Calculated properties

According to MN12-SX, LiSeAsS (Cm) ((100) biaxial strain, ε = +0.5%) has a calculated Eg of 1.0 eV.

According to r2SCAN shifted to the HSE06 gap, CaAl₃AmO₇ (P2₁) has a refractive index n for 589 nm light polarised nearly normal to the b–c plane of 1.71, a principal index of refraction at λ = 589 nm with vibration direction 4° from c of 1.72 and a refractive index along the b axis at 589 nm of 1.74.

At the DFT-PBEsol level, chalcopyrite ZnSiAs₂ shows a lowest q = 0 optical phonon frequency ν_opt (minus sign if imaginary) of 72.22 cm^-1, a mean phonon thermal conductivity κph at a temperature of 300 K of 19.48 W/(m·K), a lattice thermal conductivity perpendicular to the c axis at 300 K of 19.66 W/(m·K), a κL along the c axis at 300 K of 19.12 W/(m·K) and an isotopically pure lattice thermal conductivity κ_pure at 300 K, averaged over x, y and z of 20.14 W/(m·K). As measured, ZnSiAs2 (I-42d) has a thermal conductivity of 14 W/(m K) (300 K) and a thermal conductivity of 14 W/(m K) (298 K).

At the EV93 level, BiGaO₃ (Pmc2₁) (remark: doubtful) shows a hole effective mass (harmonic mean over directions) of 1.211 m0.

According to DFT (r2SCAN), CaMg₉Ga₃ (C2/m) has an elastic stiffness constant C11 of 69.5 GPa, an elastic stiffness constant C12 of 30.5 GPa, an elastic stiffness constant C13 of 32.3 GPa, an elastic stiffness constant C22 of 74.2 GPa, an elastic stiffness constant C23 of 23.2 GPa and an elastic stiffness constant C33 of 79.8 GPa.

According to DFT (r2SCAN), Mg₂Pt₃In (P-3m1) (remark: elastically unstable) has a density of 12.7 g/cm3.

According to DFT (r2SCAN), LaNi₂GeP (I4mm) has an atomic volume of 16 A^3/atom.

According to DFT (r2SCAN), Ir4Au2B3 (Amm2) has an elastic stiffness constant C11 of 510 GPa, an elastic stiffness constant C12 of 157 GPa, an elastic stiffness constant C13 of 165 GPa, an elastic stiffness constant C22 of 466 GPa, an elastic stiffness constant C23 of 171 GPa and an elastic stiffness constant C33 of 323 GPa.

At the r2SCAN0 level, CdInAsS (R3m) (constrained to the CdInPS lattice) shows a calculated Eg of 2.0 eV.

According to DFT (r2SCAN), Zn3BeS4 (I-42m) has an elastic stiffness constant C11 of 119 GPa, an elastic stiffness constant C12 of 64.8 GPa, an elastic stiffness constant C13 of 65.0 GPa, an elastic stiffness constant C33 of 118 GPa, an elastic stiffness constant C44 of 56.8 GPa and an elastic stiffness constant C66 of 57.2 GPa.

At the r2SCAN+rVV10 level, La8Ge3Se5 (R-3m) shows a calculated Eg of 0.0 eV.

At the DFT-PBEsol level, MnPd₂Al (I4/mmm) shows a ΔHf of -0.6 eV atom⁻¹.

According to hybrid DFT (HSE06), Ba₄CaMn₂O₉ (P321) has a largest sphere-integrated Mn moment magnitude of 2.63 μ_B.

According to hybrid DFT (HSE06), a Zn substitutional on Sn complexed with a F substitutional on O in rutile SnO₂ has a (0/1+) defect level above the top of the valence band of 0.50 eV, a (0/1+) defect level below the bottom of the conduction band of 2.34 eV, a (1−/0) defect level above the top of the valence band of 0.97 eV and a (1−/0) defect level below the bottom of the conduction band of 1.87 eV.

According to hybrid DFT (HSE06), Nb₃MoRu₂ (Cmmm) ((001) biaxial strain, ε = -0.75%) has an atomic volume of 16 A^3/atom.

According to r2SCAN+rVV10, CuNbMo₂Se₆ (Pm) has a G of 38 GPa and an elastic modulus (E) of 97 GPa.

According to DFT-PBEsol, Be₄HgTe₅ (I-4m2) (remark: without LO-TO splitting) has a top zone-centre optical mode of 514 cm^-1.

According to r2SCAN + spin-orbit coupling, SrY₂Si₃O₁₀ (P2₁/m) has a magnitude of the valence-band spin splitting of 0.00 meV, a VB spin-splitting coefficient α of 0.00 eV Å, a spin splitting ΔCB of 0.00 meV and a linear spin-splitting coefficient of the conduction band of 0.00 eV Å.

According to DFT (r2SCAN), HgMn₄PaS₈ (R3m) has a Pa atomic magnetic moment μ(Pa) of 0.09 μ_B.

According to DFT (r2SCAN), LaY₃Pd₁₂ (P4/mmm) has a plasma energy of 4.23 eV, a r.m.s. Fermi speed of 6.79 ×10⁵ m/s, a product of resistivity and mean free path of 19.2 ×10⁻¹⁶ Ω m², a minimum plasma frequency of 4.17 eV, a highest plasma frequency ωp in any direction of 4.26 eV and a best-axis ρλ of 18.1 ×10⁻¹⁶ Ω m².

According to hybrid DFT (HSE06), CsKNbF₆ (P-31c) has a calculated Eg^dir of 2.44 eV.

According to PET-OMat-S (machine-learned potential), Co2AgAl3 (P4/mmm) has a lowest q = 0 optical phonon frequency ν_opt (minus sign if imaginary) of 70.72 cm^-1.

At the r2SCAN+U level, BiMnFeAmO6 (P21) shows a Mn atomic magnetic moment μ(Mn) of 2.74 μ_B, a Fe atomic magnetic moment μ(Fe) of 3.33 μ_B and an Am atomic magnetic moment μ(Am) of -5.41 μ_B.

According to DFT-PBEsol, GaAlSTeSe (P1) has a longitudinal sound velocity vl (polycrystalline) of 3.551 km s⁻¹, a polycrystalline shear wave velocity of 2.096 km s⁻¹ and a θD from elastic constants of 233.8 K.

At the DFT (r2SCAN) level, AlBN₂ (Pmn2₁) shows an atomic volume of 8 A^3/atom.

According to DFT (r2SCAN), PrZr2F11 (Ibam) has a max. phonon frequency of 649 cm^-1, a maximum longitudinal phonon frequency at the Gamma point of 648 cm^-1, a centroid of the phonon DOS of 272 cm^-1, a Debye temperature from the mean phonon frequency of 521 K, a widest gap in the phonon density of states of 73 cm^-1 and a ZPE of 50.5 meV atom⁻¹.

At the r2SCAN+U level, CdCoP₄O₁₂ (C2/c) shows a total magnetic moment per atom of 0.0 μ_B/atom.

According to DFT (r2SCAN), beta-CdP₂ (P4₃2₁2) has a ΔHf of -0.2 eV atom⁻¹.

At the r2SCAN+rVV10 level, Pb2PuI6 (C2/m) shows a total magnetic moment per atom of 0.7 μ_B/atom.

According to DFT (r2SCAN), the 151Eu Mössbauer effect in KEuP₄O₁₂ (P2₁) has a Eu isomer shift relative to EuF₃ of 1.3 mm/s.

According to r2SCAN+rVV10, GaSiS3 (P-31m) (at 300 K) has an ω at 50% κph accumulation (100 nm grains) of 51 cm^-1 and an ω at 90% κph accumulation (100 nm grains) of 163 cm^-1.

According to r2SCAN+rVV10, Cd₂SnGeAs₄ (I-4) (300 K) has an intragranular κ_lat along the a axis (grain size 100 nm) of 2.8 W/(m·K), a b-axis lattice thermal conductivity of a single 100 nm grain of 2.8 W/(m·K) and a c-axis κph within one 100 nm crystallite of 2.5 W/(m·K).